Within HSE, K$_{2}$Cr$_{2}$TiS$_{6}$ (potassium chromium titanium sulfide) (C2/m) is found to have a calculated electronic band gap of 1.87 eV. Within HSE, As$_{2}$BiLa$_{4}$Sb (P2/m) is found to have a calculated electronic band gap of 0.00 eV. Rb$_{3}$MgPa$_{3}$S$_{8}$ (rubidium magnesium protactinium sulfide) (R$\bar{3}$m) was studied in r2SCAN+rVV10, where its calculated electronic band gap equals 0.00 eV. intermetallic LaPtPd$_{2}$Ga$_{2}$ (Cmmm) (-1.2% biaxial strain in the (010) plane) was studied in PBEsol+DMFT, where its calculated electronic band gap equals 0.00 eV. Within HSE, K$_{2}$InCl$_{5}$ (potassium indium chloride) (C2) is found to have a calculated electronic band gap of 5.01 eV. CsO$_{6}$ScSe$_{2}$ (Pnma) (on the r2SCAN structure) was studied in r2SCAN0, where its calculated electronic band gap equals 6.90 eV. As measured, CsO6ScSe2 (Pnma) has an optical gap of 5.2 eV (298 K, UV-vis diffuse reflectance). Within HSE, SrAu$_{4}$As$_{2}$ (strontium gold arsenide) (P4$_{2}$/mnm) is found to have a calculated electronic band gap of 0.00 eV. Within HSE, K2PdSe2 (Cmc21) is found to have a calculated electronic band gap of 2.00 eV. Within HSE, ScNbO4 (C2/c) is found to have a calculated electronic band gap of 4.99 eV. In the lab, ScNbO4 (P2/c) shows an optical gap of 4.8 eV (from a fit with excitons, not a Tauc plot, at room temperature, by diffuse reflectance, on a powder). Within HSE, FeNa$_{4}$O$_{6}$Sb (C2) is found to have a calculated electronic band gap of 3.72 eV. Ca$_{4}$Cl$_{4}$OS$_{3}$ (C2) was studied in rev-vdW-DF2, where its calculated electronic band gap equals 0.86 eV. CaEu2AsBr3 (P4/mmm) was studied in HSE, where its calculated electronic band gap equals 0.91 eV.